DFT results

Formula & Symmetry & Functional & Bulk modulus [GPa] & expt. \\
\hline
Pt3RhNb12 & #47 & DFT (r2SCAN) & 215 & - \\
Fe5Rh3 & Im-3m & DFT (r2SCAN) & 209 & - \\
V2BiO6 & #2 & r2SCAN+U & 125 & - \\
Ti5ZrC6 & #12 & DFT (r2SCAN) & 253 & - \\
Pr2OSe2 & P21/c & DFT (r2SCAN) & 77 & - \\
ordered GeTe0.5Se0.5 & #166 & r2SCAN+rVV10 & 59 & GeTe0.5Se0.5 (alloy, R3m): bulk modulus = 43 GPa (synchrotron powder XRD in a diamond anvil cell) \\
NiCoZr4P2 & #6 & DFT (r2SCAN) & 155 & - \\
Al8Cr4Yb & #139 & DFT (r2SCAN) & 90 & - \\
Mo4Ti12N15 & #123 & DFT (r2SCAN) & 305 & - \\
PdTiB & #164 & DFT-PBEsol & 192 & - \\
C5H11Cl2N3 & #4 & r2SCAN+rVV10 & 17 & - \\
GaAuLa2 & #38 & DFT (r2SCAN) & 57 & - \\
La2Ir4Ge3Si & P-4m2 & DFT (r2SCAN) & 164 & - \\
Sc6PSe3S2 & #12 & DFT (r2SCAN) & 93 & - \\
HoPtSi & Pnma & DFT (r2SCAN) & 145 & - \\
Ti3O2 & #167 & DFT (r2SCAN) & 216 & - \\